C25H31O2Rh [P1] was studied in r2SCAN+rVV10, where its volume equals 8.4 Å³/atom. Within r2SCAN+rVV10, Br6CaCs4 [R-3c] is found to have a volume of 41.1 Å³/atom. Within DFT-r2SCAN, Al2La3Pd4 [C2/m] is found to have a volume of 22.5 Å³/atom. Mg3RhSr [P2_1/m] was studied in DFT-r2SCAN, where its volume equals 24.5 Å³/atom. ErMg3Te4 [Cmmm] was studied in PET-OMat-S (machine-learned potential), where its volume equals 27.8 Å³/atom. CrFeRuSi [F-43m] was studied in DFT-r2SCAN, where its volume equals 11.8 Å³/atom. Within DFT-r2SCAN, Ba2Au3Al4Sn [P-4m2] is found to have a volume of 23.4 Å³/atom. Within DFT-PBEsol, ordered Na0.5Li0.5BeAs [P-3m1] is found to have a volume of 16.6 Å³/atom. Within rMS-RPBEl, In2Pu [P6/mmm] (remark: not the ground state) is found to have a volume of 25.1 Å³/atom. Within DFT-r2SCAN, CTh [P6_3/mmc] is found to have a volume of 18.6 Å³/atom. In the lab, CTh (Fm-3m) shows a volume of 24.46 Å³/atom (diffraction). Li6SiTi [Pmmn] was studied in DFT-r2SCAN, where its volume equals 19.3 Å³/atom. Within LAK, Ag2Cs2S4Ti [P4_2/mcm] is found to have a volume of 29.4 Å³/atom. As measured, Ag2Cs2S4Ti (P42/mcm) has a volume of 27.35 Å³/atom (153 K, diffraction). BaTm2O4 [Pnma] was studied in DFT-r2SCAN, where its volume equals 14.9 Å³/atom. Ir2RhTa3 [P4/mmm] was studied in DFT-r2SCAN, where its volume equals 15.8 Å³/atom. Li4Ni3Sn3Nb2O16 [Cm] was studied in r2SCAN+U, where its volume equals 11.0 Å³/atom. Within rev-vdW-DF2, HfTe6Ti2 [P-31m] is found to have a volume of 28.9 Å³/atom.